Simulation summary

CoF2 in P4_2/mnm by r²SCAN+U → shear modulus 31.2 GPa, Young's modulus 85.9 GPa, Poisson ratio 0.38, density 4.59 g/cm³, hydrostatic bulk modulus 114 GPa, universal anisotropy index 7.2; vs experiment: shear modulus = 39.2 GPa (single crystal, Voigt-Reuss-Hill average of measured single-crystal constants), Poisson's ratio = 0.347 (rutile, 298 K, Hill average from single-crystal elastic constants, ultrasonic pulse), density = 4.46 g/cm³ (tetragonal), bulk modulus = 108.7 GPa
Mg2O3V in I4/mmm, temperature: 300, mass of: V, mass: 24.3 by Boltzmann equation in r²SCAN+U, with V's mass set to 24.3 (remark: without scattering by spins) → lattice thermal conductivity along b at 300 K by the Boltzmann equation in r2SCAN+U, with one element's mass changed 41.94 W/(m K), lattice thermal conductivity along c at 300 K by the Boltzmann equation in r2SCAN+U, with one element's mass changed 27.68 W/(m K)
Co3Ge2Y in P6/mmm by DFT-r2SCAN → electrons per atom (filled shells, Y 4d) 2.2, band centre from the Fermi level (filled shells, Y 4d) -2.51 eV, electrons per atom (filled shells, Co 3d) 8.0, band centre from the Fermi level (filled shells, Co 3d) -1.59 eV, electrons per atom (filled shells, Ge 4s) 1.4, band centre from the Fermi level (filled shells, Ge 4s) -9.59 eV
BeCs2I4 in P2_1/m by DFT-HSE06 → theoretical band gap 4.97 eV
Ba2NiO6U in Fm-3m, at 600 kelvin by r²SCAN+U → lattice thermal conductivity 2.4 W/(m K), isotopically pure lattice thermal conductivity 2.4 W/(m K), lattice thermal conductivity in 100 nm grains 2.2 W/(m K), lattice thermal diffusivity 0.89 mm²/s, isochoric heat capacity 2.71 MJ/(m³ K), heat capacity weighted anharmonic linewidth percent of frequency 5.9
C2CeCsO6 in C2/c by r²SCAN+rVV10 → theoretical band gap 1.10 eV
C6H12Li2O12S2 in P-1, valence-band holes by HSE06+SOC (remark: The holes are so heavy that they may hop rather than move in bands, which the calculation assumes) → highest power factor over relaxation time (300 K) 4.7 ×10¹⁰ W/(m K² s), highest power factor over relaxation time (600 K) 2.9 ×10¹⁰ W/(m K² s), highest power factor over relaxation time (900 K) 2.0 ×10¹⁰ W/(m K² s)
HfPd in P2_1/m by DFT-HSE06 → formation energy -0.79 eV per atom; vs experiment: HfPd (Cmcm): formation enthalpy = -134.8 kJ/mol (high-temperature mixing calorimetry at 1400 K)
Cl6CrRbSn in P312 by r²SCAN+U+rVV10 → hole mass (in the ab plane) 41 m_e, hole mass (along c) 46 m_e
Ga2NbTi2 in P4/mbm by DFT-r2SCAN → electrons per atom (filled shells, Ga 4p) 2.5, band centre from the Fermi level (filled shells, Ga 4p) -2.47 eV
Ta5Ni4As4 in I4/m by DFT-r2SCAN → states at Fermi level with spin-orbit coupling 0.41 per eV per atom
RuSe2 in P2_1/m by DFT-HSE06 → theoretical band gap 0.43 eV; vs experiment: RuSe2 (Pa-3): band gap = 0.9 eV